formula & space group & case & measured & method & remark & result \\
\hline
BaPbF₄ & P4/mmm & - & - & r2SCAN & - & enthalpy of formation -3.36 eV/atom \\
Zr₄W₃Re₅(001) surface & Amm2 & - & - & r2SCAN & - & E_surf 2.90 J m-2 \\
CsRb₃Np₂Te₆ & C2/m & - & - & r2SCAN+rVV10 & - & Np-projected spin moment magnitude from a calculation with spin-orbit coupling 3.26 μB; Te-projected spin moment magnitude from a calculation with spin-orbit coupling 0.13 μB \\
amorphous As₃₀Sb₂₇Se₄₃ & - & - & - & r2SCAN with HSE06's shift & a learned potential made the glass; this method failed a lab check: Tauc gap, between like materials & theoretical Tauc gap 0.986 eV \\
Fr3BeH5 & I4/mcm & - & - & r2SCAN & - & H 1s orbital occupancy per atom 1.3; barycentre of the filled part of the H 1s band referenced to the valence band edge E_v -2.04 eV \\
SrCoSi(001) surface & P4/nmm & terminated by Sr over Si & - & r2SCAN+rVV10 & - & work function φ 2.78 eV \\
interface of In₀.₂₅Ga₀.₇₅As₀.₈₁₂₅P₀.₁₈₇₅ with InGaAs (In fraction 0.1875) (substrate: GaAs(110)) & - & - & - & HSE06 + SOC & - & conduction band offset of In₀.₁₈₇₅Ga₀.₈₁₂₅As with respect to In₀.₂₅Ga₀.₇₅As₀.₈₁₂₅P₀.₁₈₇₅ -0.050 eV; valence band offset of In₀.₂₅Ga₀.₇₅As₀.₈₁₂₅P₀.₁₈₇₅ with respect to In₀.₁₈₇₅Ga₀.₈₁₂₅As -0.080 eV; theoretical band gap E_g of In₀.₂₅Ga₀.₇₅As₀.₈₁₂₅P₀.₁₈₇₅ 1.187 eV; theoretical band gap E_g of In₀.₁₈₇₅Ga₀.₈₁₂₅As 1.057 eV \\
Hf₂TiCo₂Pd₂As₄ & Pm & - & - & r2SCAN & - & enthalpy of formation -0.73 eV/atom \\
Ca₂PdZn & P4/mmm & - & - & r2SCAN & - & 3d-projected local density of states at the Fermi level per eV per calcium atom 0.65; 4d-projected local density of states at the Fermi level per eV per palladium atom 0.098; 3d-projected local density of states at the Fermi level per eV per zinc atom 0.006 \\
K₃VO₂(SO₄)₂ & P2₁ & - & - & r2SCAN & - & E above hull 7 meV/atom; cohesive energy E_c 4.66 eV/atom; ρ 2.52 g/cm³ \\
LuVO₄ & Cmcm & - & - & r2SCAN & - & Pugh's ratio B/G 1.90; longitudinal elastic wave velocity (v_l) 4.94 km s⁻¹; transverse elastic wave velocity v_t 2.75 km s⁻¹; mean sound speed 3.06 km s⁻¹; Debye temperature (Θ_D) 376 K; minimum lattice thermal conductivity 0.99 W/mK \\
Sc3S2 & R-3c & - & - & r2SCAN & - & daylight transmission at 10 nm thickness 40 %; hyperbolic bandwidth 0.00 eV; average interband contribution to Im(ε) in the 800–2500 nm range 24 \\
Pb₂PuO₅ & C2/m & - & - & r2SCAN+U & - & enthalpy of formation -1.98 eV/atom \\
Sr₃Sc₂Si₃O₁₂ & Ia-3d & - & - & r2SCAN & - & bulk modulus B_0 140 GPa \\
Sr₆Sb₂AsP & P2₁/c & - & - & r2SCAN and r2SCAN+rVV10 & - & maximum polar LO phonon wavenumber 268 cm-1 \\
BaBeP₂O₇ & P-1 & - & - & r2SCAN shifted to the HSE06 gap & - & RI at 589 nm (vibration direction 31° from b) 1.64; refractive index at 589 nm for light polarized at 25° to a 1.66; refractive index (589 nm, 36° from c) 1.66 \\
Tl2Hg3S4 & C2/c & (20-1) surface, ending in Tl over S, Hg, Tl, HgS2 and S, from the bulk band edges & - & r2SCAN+rVV10 & - & surface ionization energy 5.73 eV \\
C₇H₁₁N₃O₂S & P-1 & - & volume = 9.66 Å³/atom (298 K, diffraction) & r2SCAN+rVV10 & - & cell volume per atom 9.3 Å3/atom \\
molybdenum(110)/1L WSSe (S side down) contact & - & - & - & r2SCAN+rVV10 & - & work of adhesion W_adh for rigid separation 1.588 J m-2; interlayer spacing at the contact 2.375 Å; work function Φ of the contact 4.681 eV; change in E_vac after adding the 2D layer -0.788 eV \\
alpha-KHF2 & I4/mcm & interstitial F & - & r2SCAN with HSE06 band edges & - & ZPL energy for electron capture by the 0 charge state 5.94 eV; relaxation energy for electron capture in charge state 0 2.40 eV; avg. phonon energy (e⁻ capture at q = 0) 97 meV; classical energy barrier to non-radiative electron capture by the defect in charge state 0 1.31 eV; E_em (radiative e⁻ capture, initial charge 0) 3.54 eV; emission linewidth at 300 K for electron capture by the 0 charge state 1.16 eV \\
CaCu₂O₄ & Pbcm & - & - & r2SCAN & - & theoretical direct band gap 0.91 eV \\
CaPt₃B & P4mm & - & - & r2SCAN & - & c-axis resistivity–mean free path product 12.58 10⁻¹⁶ Ω m² \\
KIn(TeO3)2 & Pnma & on the r2SCAN structure & - & LC-ωPBE & - & theoretical direct band gap 9.15 eV \\
Zr2Se3S3 & Pm & - & - & r2SCAN and r2SCAN+rVV10 & signs depend on the cell's orientation & ionic part of the EO coefficient r11 0.46 pm/V; ionic part of the EO coefficient r51 -0.01 pm/V; ionic part of the EO coefficient r13 -0.12 pm/V; ionic part of the EO coefficient r31 0.16 pm/V; ionic part of the EO coefficient r33 0.45 pm/V; ionic part of the EO coefficient r53 0.10 pm/V \\
Li₃CoMnO₅ & C2/m & - & - & HSE06 & - & theoretical band gap E_g 3.72 eV \\
YSb₃S₆ & P2₁/m & p-type conduction & - & r2SCAN + SOC & The undoped crystal's own electrons and holes change the coefficient by 10 μV/K or more up to 10¹⁸ per cm³ at 900 K, and the second set's often at heavier doping and lower temperature too. Those values hang on the gap, and on giving electrons and holes the same relaxation time. r2SCAN usually makes a gap too narrow. HSE06 gives these bands a gap of 1.49 eV & thermopower at 300 K for a doping level of 1e+18 cm⁻³ 542 uV/K; thermopower at 300 K for a doping level of 1e+19 cm⁻³ 345 uV/K; thermopower at 300 K for a doping level of 1e+20 cm⁻³ 155 uV/K \\
Li₃YB₂N₄ & P-3m1 & - & - & PBEsol ΔSCF, scaled to measurement & - & estimated E_abs (Ce³⁺, lowest 4f→5d) 2.53 eV \\
SmNiZn & P-62m & - & - & r2SCAN & - & cell volume per atom 18.2 Å3/atom \\
LaIrP & I41md & - & - & r2SCAN & - & cell volume per atom 20.6 Å3/atom \\
La₅O₄(SeO₃)₂Cl₃ & C2/m & - & - & r2SCAN & - & density-of-states mass of conduction electrons 3.1 m0; CB effective density of states at 300 K 1.3e+20 cm⁻³; energy separation between the two lowest conduction bands 0.34 eV; effective hole mass 3.1 m0; hole DOS effective mass 5.7 m0; effective DOS N_v (T = 300 K) 3.4e+20 cm⁻³ \\
P213 OsSi(110) on P3221 SiO2(10-11), fit 2 & - & - & - & r2SCAN+rVV10 & - & smallest cross-interface atomic separation 1.67 Å \\
RbAlTi₃O₈ & Cm & - & - & r2SCAN with the gap of HSE06, with independent particles & - & largest principal refractive index in the long-wavelength limit 2.20; effective single-oscillator energy 7.7 eV \\